DFT results

| compound | symmetry | case | functional | remark | highest Γ-point phonon frequency [cm⁻¹] | measured |
|---|---|---|---|---|---|---|
| mercury(I) tellurite | Pma2, orthorhombic | - | r²SCAN+rVV10 | has imaginary modes; without LO-TO splitting | 723 | - |
| ZnHg4Se5 | I-4m2 | - | DFT-r2SCAN | without LO-TO splitting | 197 | - |
| lanthanum niobate | I4₁/a, tetragonal | - | DFT-r2SCAN | without LO-TO splitting | 807 | LaNbO4 (C2/c): highest zone-centre phonon 803 cm⁻¹ (at room temperature, by Raman spectroscopy, on a polycrystal) |
| In₂Ga₂AsSb₃ | Pmm2, orthorhombic | under biaxial strain of +2% in the (100) plane | DFT-PBEsol | without LO-TO splitting | 215 | - |